r2SCAN meta-GGA predicts that Cu2GaBS4 (space group I-42m) has a bulk modulus B of 103 GPa.
r2SCAN+U gives cubic Rh2NiO4 (space group Fd-3m) a net spin moment of 0.0 μ_B/atom.
r2SCAN+rVV10 shifted to the HSE06 gap gives tetragonal In2Ba4Te2S5 (space group P4/mbm) an ordinary index no at 589 nm (E ⊥ c) of 2.55 and a n (E ∥ c, λ = 589 nm) of 2.66.
HISS gives the (11-20) surface of Pt2Pd7 (space group P-31m) (9.5 Å film) a calculated bandgap energy of 0.0 eV.
r2SCAN+rVV10 gives trigonal TaSeS (space group P3m1) a formation enthalpy of -1.0 eV/atom.
r2SCAN shifted to the HSE06 gap predicts that monoclinic Ac2O6S (space group C2/c) has a static refractive index n(0) of 1.82, an ion-clamped dielectric constant of 3.33, a 589 nm refractive index of 1.84, a Δn(λ → ∞) of 0.016, an optical birefringence at 589 nm of 0.017 and a νd of 61.
r2SCAN meta-GGA gives cubic Pb13Rh4Pr3 (space group Pm-3n) a formation enthalpy of -0.4 eV/atom.
r2SCAN meta-GGA gives tetragonal Pd2RuY3 (space group P4/mmm) an average Bader charge of Y of 1.60 e, an average Bader charge of Ru of -1.75 e and an average Bader charge of Pd of -1.52 e.
PET-OMat-S (machine-learned potential) gives orthorhombic SiO2 (space group Ibam) (under biaxial strain of -2.4% in the (010) plane) an average volume per atom of 13 Å³/atom. In the lab, unstrained SiO2 (P3221) shows a volume of 12.57 Å³/atom (diffraction).
r2SCAN meta-GGA gives hexagonal Al3Rh2MnTi3 (space group P-62m) an intensity reflection coefficient at 450 nm of 52 %, an intensity reflection coefficient at 550 nm of 58 %, an intensity reflection coefficient at 633 nm of 56 % and an intensity reflection coefficient at 650 nm of 55 %.
r2SCAN meta-GGA gives monoclinic AgNiCa3 (space group P2_1/m) a bulk modulus B of 34 GPa.
r2SCAN+U gives tetragonal UCs2I2Cl4 (space group I4/mmm) a formation enthalpy of -2.0 eV/atom.